Computed values

Within PBEsol+DMFT, WMn2Ga [Fm-3m] is found to have a Sommerfeld coefficient γ of 26.668 mJ/(mol K²).
BaY2ZnO5 [Pnma] was studied in r²SCAN, where its volume V at T = 300 K equals 14.01 A^3/atom, its crystal density (300 K) equals 6.06 g/cm^3, its static bulk modulus equals 137 GPa, its bulk modulus (0 K) equals 134 GPa, its bulk modulus (300 K) equals 131 GPa and its Cp(300 K) equals 192.6 J/(mol K). Measurements on it find a volume of 13.81 Å³/atom (diffraction).